1. FeRuV2 [Pmmm], SL with (m, n) = (3, 3): PET-OMat-S (machine-learned potential) bulk elastic modulus 218 GPa
2. CuO (copper monoxide) [C2/m]: r2SCAN+U energy above hull (E_hull) 77 meV per atom, density 6.74 g cm⁻³; vs observed: CuO (monoclinic, C2/c): density = 6.4 g/cm³ (298 K)
3. (110) IrNi6Sb surface [Fm-3m]: DFT-r2SCAN surface energy σ 1.92 J/m2
4. KLiO6Ta2 [Pmm2]: TASK effective mass of electrons 0.51 m₀
5. ZrPt9Zn2 [P4/mmm]: DFT-r2SCAN density of states at the Fermi level 0.70 per eV per atom
6. HgPb3Sn2Te6 [C2/m]: rMGGAC density of states within about 0.4 eV of the Fermi energy 0.169 states/eV per atom
7. W3MoSe4S4 [P-6m2], at 600 K: r2SCAN+rVV10 lattice heat conductivity 31 W/(m·K), phonon thermal conductivity of the isotopically pure crystal 34 W/(m·K), lattice thermal conductivity at a grain size of 100 nm 15 W/(m·K), lattice thermal diffusivity 15 mm²/s, C_V per unit volume 2.08 MJ/(m³ K), heat-capacity-weighted mean anharmonic linewidth relative to frequency (%) 0.45
8. CaCoO4Sn [Imma]: r2SCAN+U stiffness matrix element C11 188 GPa, stiffness matrix element C12 71.7 GPa, stiffness matrix element C13 130 GPa, stiffness matrix element C22 241 GPa, stiffness matrix element C23 118 GPa, stiffness matrix element C33 164 GPa
9. Al2InZn2 [I4/mmm]: DFT-r2SCAN wavelength at the reflectance minimum 630 nm, reflectance at the dip 74 %
10. ZrTc [Pm-3m]: DFT-r2SCAN bulk elastic modulus 183 GPa
11. AuCa3In3Sn2 [P-62m]: DFT-r2SCAN atomic volume 25.9 Å^3/atom
12. S4TiZr [C2/m], Ti monovacancy (V_Ti), Δμ at the growth limit of lowest defect ΔH_f: r2SCAN+rVV10 with HSE06 band edges (remark: further charges may be stable) formation energy for E_F in the middle of the band gap 2.74 eV
13. CsAu (caesium auride) [Cmcm]: r2SCAN shifted to the HSE06 gap+SOC calculated absorption edge offset above E_g 0.21 eV, ideal solar cell efficiency for a 0.5 μm thick absorber with direct absorption only 6.9 %
14. Ce3NaRb3S8 [R-3m]: r2SCAN+rVV10 energy above hull (E_hull) 68 meV per atom, crystal binding energy relative to isolated atoms 4.56 eV/atom, density 3.60 g cm⁻³
15. In2SiTe6 [C2/c], electrons: HSE06+SOC S (300 K, doping 1e+18 cm⁻³) -544 μV/K, S (300 K, doping 1e+19 cm⁻³) -348 μV/K, S (300 K, doping 1e+20 cm⁻³) -164 μV/K, S (300 K, doping 1e+21 cm⁻³) -32 μV/K
16. Heusler MnRh2Sn: DFT-r2SCAN Fermi-level DOS projected onto Rh 4d orbitals (per eV per Rh atom) 0.32, Fermi-level DOS projected onto Mn 3d orbitals (per eV per Mn atom) 0.099, Fermi-level DOS projected onto Sn 5s orbitals (per eV per Sn atom) 0.024, Fermi-level DOS projected onto Sn 5p orbitals (per eV per Sn atom) 0.24
17. cubic cadmium(II) selenide [F-43m], interstitial Cd (Cd_i): a hydrogen-like model (on r2SCAN's band mass) (remark: a hydrogen-like estimate) donor transition level below the conduction band minimum 0.02 eV, depth of the defect's deepest level from the nearer band edge 0.06 eV
18. Na2O8PWYb [Ibca]: DFT-r2SCAN Yb atomic magnetic moment μ(Yb) 0.95 μ_B
19. AgScSe3Sr [Pnma], Se monovacancy (V_Se), 4c position, (x, y, z) = (0.12, 0.25, 0.87): r2SCAN with HSE06 band edges (remark: further charges may be stable) zero-phonon energy for electron capture at a centre of charge +2 1.37 eV, lattice relaxation energy for electron capture by the +2 charge state 0.60 eV, mean phonon energy ħω for electron capture at q = +2 14 meV, HR factor S, lower limit (e⁻ capture, charge state +2) 43.4, classical activation energy for non-radiative electron capture by a centre of charge +2 0.25 eV, vertical emission energy for radiative electron capture by the +2 state 0.77 eV
20. Cl6CrGd [C2]: DFT-HSE06 maximum absolute local magnetic moment on Gd (atomic-sphere integration) 6.96 μ_B, maximum absolute local magnetic moment on Cr (atomic-sphere integration) 2.76 μ_B
21. Y3Au2Si4 [C2/m]: DFT-r2SCAN L* 75, a* coordinate in CIELAB color space 0.00, b* (CIELAB color) 4, C*_ab 4
22. K2Ir(IO3)6 [R-3]: DFT-r2SCAN heat of formation -0.61 eV/atom
23. Cu4Pt3 [R-3]: DFT-r2SCAN mean imaginary part of the interband dielectric function from 800 to 2500 nm 35
24. BiKN2 [Fd-3m]: DFT-PBEsol reflectance R at λ = 589 nm 9.967 %, refractive index at a wavelength of 589 nm 1.510, absorption index k at 589 nm 0.639, refractive index at a wavelength of 193 nm 1.619, absorption index k at 193 nm 1.014
25. Cu3AsTe2Se2 [C2]: DFT (LDA) atomic volume 23.5 Å^3/atom
26. Sc4CuZn [P4/mmm]: DFT-r2SCAN heat of formation -0.19 eV/atom
27. RhTa8 [I4/mmm]: DFT-r2SCAN stiffness matrix element C11 319 GPa, stiffness matrix element C12 156 GPa, stiffness matrix element C13 177 GPa, stiffness matrix element C33 282 GPa, stiffness matrix element C44 68.4 GPa, stiffness matrix element C66 68.6 GPa
28. CCuFKO3 [Pmc21], evaluated at temperature T = 300 K: DFT-r2SCAN median heat-carrier speed in the least thermally conductive direction 1.8 km s⁻¹, median phonon scattering time for heat-carrying modes in the direction of poorest heat conduction 3.9 ps
29. Al2Au2LaMg [P-3m1]: DFT-r2SCAN absorption cross section per particle volume (C_abs/V) for a small sphere immersed in water, 400 to 700 nm 19 μm²/μm³, absorption cross section per particle volume (C_abs/V) for a small sphere immersed in water, 700 to 1350 nm 6.1 μm²/μm³
30. GaRh3Y3 [Cmcm]: DFT-r2SCAN product of resistivity and electron mean free path along the least favourable axis 35.7 ×10⁻¹⁶ Ω m²
31. Li2O [Fm-3m]: r2SCAN0 calculated E_gap 7.90 eV; vs observed: band gap = 8.0 eV
32. CsFO3U [P21/m]: DFT-r2SCAN Bader partial charge averaged over Cs sites 0.91 e, Bader partial charge averaged over U sites 3.04 e, Bader partial charge averaged over O sites -1.05 e, Bader partial charge averaged over F sites -0.79 e